HSE06 gives Fr2Cd2O3 in C2/m, No. 12 a computed band-gap energy of 2.0 eV.

r²SCAN+rVV10 gives YbPo in Fm-3m a computed band-gap energy of 0.0 eV.

HSE06 gives LiCeF4 in I41/a, No. 88 a computed band-gap energy of 4.8 eV.

GW (G₀W₀@PBEsol) predicts that AsOF in Pna21, No. 33 has a computed band-gap energy of 6.5 eV.

GLLB-SC predicts that BAlN2 in Pca21, No. 29 has a computed band-gap energy of 7.5 eV.

HSE06 gives Cr2Te2IBr in Pmm2, No. 25 a computed band-gap energy of 0.0 eV.

B3LYP predicts that Rh15(B6AsO18)(BO3)10 in R-3 has a computed band-gap energy of 3.0 eV.

HISS gives K2CuIn3Se6 in C2/c, No. 15 (on the r2SCAN+rVV10 structure) a computed band-gap energy of 2.2 eV.

As measured, Tl4PbTe3 (I4/mcm) has a band gap of 0.19 eV (tetragonal, single crystal, ellipsometry / UV-vis diffuse reflectance). B3LYP gives Tl4PbTe3 in I4/mcm, No. 140 a computed band-gap energy of 1.1 eV.

r2SCAN gives Cs2Li2TiO4 in P-1, No. 2 a computed band-gap energy of 4.7 eV.

M08-HX predicts that ordered CdS0.8Se0.2 in Cm, No. 8 has a computed band-gap energy of 4.0 eV.

HSE06 predicts that AgIn2AsTe2 in I-4m2 has a computed band-gap energy of 0.5 eV.

r2SCAN gives Ti6Si2P in P-62m, No. 189 a computed band-gap energy of 0.0 eV.

GW (G₀W₀@r²SCAN) gives gamma-Y2Si2O7 in P21/c, No. 14 a computed band-gap energy of 7.8 eV.

HSE06 predicts that Au2SbAsTe2 in P21, No. 4 has a computed band-gap energy of 0.8 eV.

r2SCAN gives Li4BaAg2 in P42/mnm, No. 136 a computed band-gap energy of 0.0 eV.

HSE06 predicts that CrSb2S4Br in C2/m, No. 12 has a computed band-gap energy of 1.7 eV.

HSE06 predicts that AsTe in Fm-3m, No. 225 (+2.4% shear strain between [001] and [110]) has a computed band-gap energy of 0.0 eV.

PBEsol+DMFT gives LuTi2Al3Ga in Fmm2, No. 42 a computed band-gap energy of 0.0 eV.

LDA gives CrSb2Se6 in R3, No. 146 a computed band-gap energy of 0.0 eV.

PBEsol predicts that Nd3Ga3Ge2O10S3 in P-62c, No. 190 (remark: 4f levels left out) has a computed band-gap energy of 3.1 eV.

HSE06 gives CuSi4O8N2Cl in P21/m, No. 11 a computed band-gap energy of 3.2 eV.

r²SCAN-L gives CaGe4O9 in C2, No. 5 (-0.5% biaxial strain in the (010) plane) a computed band-gap energy of 3.5 eV.

r2SCAN predicts that Ti4NiRu in P4/mmm has a computed band-gap energy of 0.0 eV.

HSE06 gives RbCuCoSe3 in P21/m a computed band-gap energy of 0.0 eV.

HSE06 gives CeCd(AsO4)2 in I-4m2, No. 119 a computed band-gap energy of 3.4 eV.

r2SCAN gives a (100) slab of Hf3Al2 in P42/mnm, No. 136 (11.2 Å film) a computed band-gap energy of 0.0 eV.

HISS gives the (100) surface of VW2GeSi5 in Fmm2 (4.5 Å film) a computed band-gap energy of 0.0 eV.

mBEEF gives Nb2AgCo3 in R-3m, No. 166 a computed band-gap energy of 0.0 eV.

Experiment gives Zn2In2O5 (phase not stated) a band gap of 2.9 eV (3.6e+20 carriers per cm³). HSE06 predicts that Zn2In2O5 in R3m has a computed band-gap energy of 2.5 eV.

HSE06 predicts that SrMg4Sc in F-43m, No. 216 (+2.4% uniaxial strain along [110]) has a computed band-gap energy of 0.0 eV.

HSE06 predicts that TlLaS2 in R-3m, No. 166 has a computed band-gap energy of 2.6 eV.